According to r2SCAN+rVV10 with HSE06 band edges, a Li atom occupying a Mg lattice site in Mg2CdTe3 [Cc] (site at 0.0 0.25 0.5, multiplicity 4, Wyckoff letter a) (remark: further charges may be stable) has a charge-state transition level (0/-) referenced to the VBM of 0.51 eV and a charge-state transition level (0/-) under the CBM of 2.20 eV.
At the PBEsol level, rutile VO2 [P42/mnm] shows a volume per atom of 9.6 Å^3/atom. When VO2 (P42/mnm) is measured, the volume is 9.77 Å³/atom (diffraction).
According to r2SCAN, Mn2Mo [I4/mmm] (remark: doubtful) has an E_form of 0.14 eV atom⁻¹.
According to r2SCAN, RbHS [Cmcm] (at a pressure of 3 GPa) has a minimum optical phonon frequency ω_min at the Γ point (imaginary modes negative) of 53.77 cm⁻¹, an average electronic part of the relative permittivity of 3.058 and a zero-frequency electronic refractive index (directional average) of 1.749.
According to AM05, Pb2Ge3C [Cm] (on the lattice of Sn2Ge3C) has a D(E) averaged from about 0.2 eV below to about 0.2 eV above E_F of 0.102 states/eV per atom.
At the HSE06 level, Si on Sb's site in ZnSb2O6 [P42/mnm] shows a charge-state transition level (0/-) referenced to the VBM of 1.01 eV and a charge-state transition level (0/-) under the CBM of 1.76 eV.
According to vdW-DF3-opt2, a Ba atom occupying a Nb lattice site in cubic NbC (substitution level 1/16) (remark: doubtful: it includes the strain energy of another functional's geometry) has a ΔE_sub of 8.41 eV.
At the r2SCAN level, MnRhAl2 [P4/mmm] shows an ε_2 at 3 eV excluding the intraband (Drude) term of 13 and an ε_2 at 5 eV excluding the intraband (Drude) term of 7.9.
At the r2SCAN level, Sr2Pt4Zn3Ga [P-4m2] shows a 4d-projected local density of states at the Fermi level per eV per strontium atom of 0.39, a 5d-projected local density of states at the Fermi level per eV per platinum atom of 0.20, a 3d-projected local density of states at the Fermi level per eV per zinc atom of 0.008, a 4s-projected local density of states at the Fermi level per eV per gallium atom of 0.072 and a 4p-projected local density of states at the Fermi level per eV per gallium atom of 0.66.
According to PBEsol, La2Au2S5O [P1] (remark: doubtful) has an average electronic part of the relative permittivity of 10.41 and a zero-frequency electronic refractive index (directional average) of 3.226.
According to r2SCAN+rVV10, a Ti2O(0001)/ScAl3(111) stack has an interfacial work of separation of 3.85 J m-2, a smallest cross-interface atomic separation of 2.80 Å and a work function of Ti2O minus that of ScAl3 of 0.43 eV.
At the r2SCAN+rVV10 level, CeNpAsO [P21] shows a μ_0M of 0.72 T and an electron spin polarisation at ε_F of 46 %.
At the r2SCAN level, La3PdO6 [R-3] shows a Neel temperature of 2.1 K, a magnetic transition temperature (MFA) of 2.9 K, a paramagnetic Curie–Weiss temperature of -2.9 K, a width of the magnon spectrum of 0.76 meV, a highest magnon speed of 0.49 km s⁻¹ and a minimum spin-wave velocity of 0.39 km s⁻¹.
According to r2SCAN with HSE06 band edges, the BeTe(110)/Dy interface (remark: this method failed a lab check: a barrier's change between two contacts on one III–V crystal; this method failed a lab check: a barrier's change between two nitrides or other such compounds on Si or Ge; 4f levels left out) has an n-type barrier height of 0.365 eV and a p-type barrier height of 2.04 eV.
At the OFR2 level, V2Pd3Au3 [Fmmm] shows a total magnetic moment per atom of 0.65 μ_B/atom.
At the r2SCAN+U level, LiCuCoF6 [P42nm] shows an energy above hull (E_hull) of 7 meV/atom and a theoretical density of 4.21 g/cc.
According to PBEsol + spin-orbit coupling, IrAl4Ge [I41/amd] has a Drude plasma frequency of 4.5 eV, a square root of the mean-square Fermi velocity of 0.73 ×10⁶ m/s, a logarithmic average phonon frequency ω_log of 20 meV, an Allen–Dynes root-mean-square phonon frequency ω_2 of 26 meV, a λ⟨(ħω)²⟩ of 230 meV² and a phonon energy at 50% of the integrated e-ph coupling strength λ of 20 meV.
According to PBEsol, Ta2Ti2WRu3 [P4mm] has an E_form of -0.44 eV atom⁻¹.
At the HSE06 level, conduction-band electrons in α-Bi2Mo3O12 shows a maximum power factor per unit relaxation time (PF/τ) at room temperature of 8.7 ×10¹⁰ W/(m K² s), a maximum power factor per unit relaxation time (PF/τ) at 600 K of 15 ×10¹⁰ W/(m K² s) and a maximum power factor per unit relaxation time (PF/τ) at 900 K of 16 ×10¹⁰ W/(m K² s).
At the MACE-MPA-0 (machine-learned potential) level, a Ni atom occupying a Hg lattice site in cubic HgTe [F-43m] (substitution level 1/16) shows a ΔE_sub of 0.53 eV.
At the r2SCAN+rVV10 shifted to the HSE06 gap level, LiPb2GaCl6 [R3] shows a photon energy hν at the 1 per micron onset of direct absorption of 3.88 eV, a computed absorption edge offset above E_g of 0.15 eV, a photon energy hν at the 10 per micron onset of direct absorption of 3.94 eV, an absorption coefficient at 589 nm from direct transitions of 0.00 per μm and a maximum theoretical PV efficiency for a 0.5-micrometer-thick absorber (direct absorption only) of 0.1 %.
At the r2SCAN+rVV10 with HSE06 band edges level, a Mg atom occupying a Ga lattice site in HgGa4As4Se [R3m] (site at 0 0 0.19, multiplicity 3, Wyckoff letter a) shows a charge-state transition level (0/-) referenced to the VBM of 0.02 eV and a charge-state transition level (0/-) under the CBM of 0.96 eV.
According to r2SCAN with HSE06 band edges, a N atom occupying an O lattice site in SrAl4O7 [C2/c] (Wyck. 8f, x/a = 0.19, y/b = 0.45, z/c = 0.1) has an unpaired-spin count for q = 0 of 1 and an unpaired-spin count for q = -1 of 0.00.
According to HSE06, the (101) surface of CaZnSbF [P4/nmm] (ending in Ca over ZnF, from the bulk band edges) has a surface ionization potential (IP) of 3.16 eV.
According to HSE06 + spin-orbit coupling, Ge0.9375Sn0.0625/Si0.78125Ge0.21875 on Si0.5Ge0.5(001) has a barrier height for electrons going from Ge0.9375Sn0.0625 to Si0.78125Ge0.21875 of -0.426 eV, a barrier height for holes going from Ge0.9375Sn0.0625 to Si0.78125Ge0.21875 of 0.818 eV, a computed energy gap of Ge0.9375Sn0.0625 of 0.479 eV and a computed energy gap of Si0.78125Ge0.21875 of 0.870 eV.
At the HSE06 level, a (001)-oriented Ba2UO2(PO4)2 surface [P-1] (terminated by P over O, from the bulk band edges) shows a surface ionization potential (IP) of 8.83 eV.
At the DD-RSH-CAM level, a missing S atom in Zn4BeS5 [I-4m2] (Wyckoff site 2c, atomic coordinates 0, 0.5, 0.25) shows a charge-state transition level (2+/0) referenced to the VBM of 1.80 eV, a charge-state transition level (2+/0) under the CBM of 2.66 eV, a charge-state transition level (0/-) referenced to the VBM of 3.54 eV, a charge-state transition level (0/-) under the CBM of 0.92 eV, a charge-state transition level (-/2-) referenced to the VBM of 3.77 eV and a charge-state transition level (-/2-) under the CBM of 0.70 eV.
According to r2SCAN+DMFT at 300 K, paramagnetic, Ba4Os3O12 [R-3m] (double counting: following, bands: r2scan, kelvin: 300) has a DMFT bandgap E_g in the PM phase of 0.0 eV, a maximum single-axis long-lived local moment of the paramagnetic phase from DMFT of 1.24 Bohr magnetons and a largest instantaneous local magnetic moment along one axis from DMFT of 2.03 Bohr magnetons.
According to r2SCAN, Cs3NpO4(OH)2·3H2O [C2/c] has an energy above hull (E_hull) of 0.0 meV/atom, a cohesive energy of 4.08 eV atom⁻¹, a theoretical density of 4.50 g/cc and a spin-orbit-corrected formation energy per atom of -1.680 eV atom⁻¹.
At the MACE-MPA-0 (machine-learned potential) level, Ti4GaC2Se [P-6m2] shows a B_0 of 154 GPa.
At the r2SCAN shifted to the HSE06 gap level, KBS4O12Cl4 [Cc] shows a refractive index (589 nm, 6° from c) of 1.55, a refractive index along the b axis at 589 nm of 1.56 and an index of refraction at 589 nm approximately perpendicular to the bc-plane of 1.60.
According to r2SCAN + spin-orbit coupling, BaSnS3 [Pnma] (remark: The undoped crystal's own electrons and holes change the coefficient by 10 μV/K or more up to 10¹⁸ per cm³ at 900 K, and the second set's often at heavier doping and lower temperature too. Those values hang on the gap, and on giving electrons and holes the same relaxation time. r2SCAN usually makes a gap too narrow) has a relaxation-time-normalized electrical conductivity of the undoped crystal parallel to the a axis at 600 K of 0.00014 ×10¹⁸ per Ω m s, a relaxation-time-normalized electrical conductivity of the undoped crystal parallel to the a axis at 900 K of 0.0094 ×10¹⁸ per Ω m s, an intrinsic b-axis conductivity normalised by the relaxation time τ at 600 K of 0.00026 ×10¹⁸ per Ω m s, an intrinsic b-axis conductivity normalised by the relaxation time τ at 900 K of 0.019 ×10¹⁸ per Ω m s, a σ_cc/τ at zero doping and T = 600 K of 2.8e-05 ×10¹⁸ per Ω m s and a σ_cc/τ at zero doping and T = 900 K of 0.0019 ×10¹⁸ per Ω m s.